When tetragonal LaOCl is calculated with PBEsol, the V/N is 18.9 Å³ per atom. In experiments on it, the volume is 19.46 Å³/atom (diffraction).

We ran r²SCAN on LiBi$_2$SbO$_6$ (P2$_1$/c, No. 14) and found that its formation enthalpy is -1.55 eV/atom.

We ran PBE on SiC (P3m1) and found that its relative energy vs. the sphalerite-type polymorph is 0.38 meV per atom.

We ran PBEsol on LaRh2Si2 (I4/mmm) and found that its B$_0$ is 144 GPa.

We ran LDA on PtCoAl$_4$ (P4/mmm, No. 123) and found that its lowest ω$_{opt}$(Γ) (< 0 if imaginary) is 104.9 cm⁻¹.

We ran revTPSS on Si$_3$C (P$\bar{4}$m2, No. 115) and found that its density of states within about 0.4 eV of the Fermi energy is 0.159 states/eV per atom.

When Li$_2$Mn$_2$OTe$_2$ (P2$_1$/m, No. 11) is calculated with r²SCAN, the magnetic moment per atom is 0.00 μB/atom.

We ran r²SCAN on TlBCl$_4$ (I4$_1$/amd, No. 141) and found that its mass density is 3.37 g/cc and its crystal binding energy relative to isolated atoms is 3.37 eV/atom.

We ran r²SCAN+rVV10 on MnNi6Ge (P4/mmm) and found that its magnetic moment per atom is 0.80 μB/atom.

When Sn (P6$_3$/mmc, No. 194) is calculated with PBEsol (remark: doubtful), the mass density is 5.657 g/cc. When Sn (β, I41/amd) is measured, the density is 7298.4 kg/m³ (288 K).

We ran r²SCANh on SrBe4O5 (C2) and found that its calculated direct band gap is 5.93 eV.

We ran PBEsol on CaZn$_2$P$_2$ (P$\bar{3}$m1, No. 164) (under 10 GPa pressure) and found that its lowest ω$_{opt}$(Γ) (< 0 if imaginary) is 101.8 cm⁻¹, its Tr(κ$_L$)/3 at 300 K is 11.53 W/(m K), its lattice thermal conductivity κ$_⊥$ (normal to c) at 300 K is 12.96 W/(m K), its lattice thermal conductivity parallel to c (300 K) is 8.656 W/(m K) and its directionally averaged lattice thermal conductivity at 300 K without isotope scattering is 12.02 W/(m K). In the lab, CaZn2P2 (P-3m1) at ambient pressure shows a thermal conductivity of 3.3 W/(m K) (295 K, experimental lattice thermal conductivity).

We ran HSE06 on Te$_4$Se$_5$ (C2, No. 5) and found that its calculated direct band gap is 1.15 eV.

When Mg3ZnO4 (P4/mmm) (-2.4% biaxial strain in the (001) plane, other dimensions held) is calculated with PBEsol, the E$_{strained}$ − E$_{unstrained}$ is 15.28 meV per atom and the half-trace of the in-plane stress tensor (compression negative) is -10.82 GPa.

When Y$_2$CrO$_6$ (Ccce, No. 68) is calculated with HSE06, the calculated direct band gap is 2.75 eV.

When TlCl (Cmmm, No. 65) is calculated with the Wannier-Mott model (on r²SCAN's masses and permittivity), the a$_{exc}$ (Wannier-Mott) is 11.8 Å and the exciton binding energy E$_b$ (Wannier–Mott model) is 0.134 eV.

We ran r²SCAN+rVV10 on Rb$_2$AuBr (Fm$\bar{3}$m, No. 225) and found that its calculated direct band gap is 3.62 eV.

We ran r²SCAN on AlB2-type TaB$_2$ (-3% biaxial strain in (11$\bar{2}$0), no Poisson relaxation) and found that its lowest ω$_{opt}$(Γ) (< 0 if imaginary) is 431.8 cm⁻¹, its λ$_{ep}$ is 0.839 and its mean free path l$_e$ of conduction electrons at 300 K is 8.021 nm.

When LaCo2B3 (I4/mmm) is calculated with r²SCAN, the largest site-resolved magnetic moment is 1.30 μB, the saturation magnetization is 0.00 T, the abs((N_↑ − N_↓)/(N_↑ + N_↓)) at E$_F$ is 0.0 % and the E(lowest non-FM order) − E(FM) is -41 meV per magnetic atom.

We ran a learned potential, quasi-harmonic to first order, on a structure that the potential relaxed and DFT didn't on LaRu$_4$Bi$_{12}$ (Im$\bar{3}$, No. 204) and found that its α$_c$ (300 K, MLIP) is 11.3 ppm/°C.

We ran PET-OMAD-S (machine-learned potential) on beta-cristobalite SiO2 (I-42d) and found that its c$_{44}$ is 23.62 GPa, its Poisson's ratio (Hill) is 0.040, its longitudinal wave speed c$_L$ in a polycrystal is 5.300 km s⁻¹, its v$_t$ (polycrystal) is 3.670 km s⁻¹ and its Debye temperature derived from elastic moduli is 479.2 K. Measurements on SiO2 (P3121) find a transverse speed of sound of 4.09 km/s (295 K, Voigt-Reuss-Hill average of measured elastic constants). Measurements on SiO2 (alpha-quartz, P3121) find a Debye temperature of 572 K (single crystal, 298 K, from elastic constants). Measurements on SiO2 (amorphous) find a Poisson's ratio of 0.17 (glass) and a longitudinal speed of sound of 5968 m/s (293 K).

We ran HSE06 on HgTaO$_3$ (C2/m, No. 12) and found that its formation enthalpy is -2.08 eV/atom.

When TlSbSe$_2$ (R3m, No. 160) (gap: HSE06, wavelength: 589, thickness: 500) is calculated with r²SCAN, the calculated E$_P$ at the smallest direct gap is 1.15 eV.

When Si: the Si(001) surface with 1 Br, 1 P and 1 Si added, structure e689e5 is calculated with PBEsol, the E$_{rel}$ (start = 0) is 0.07 eV.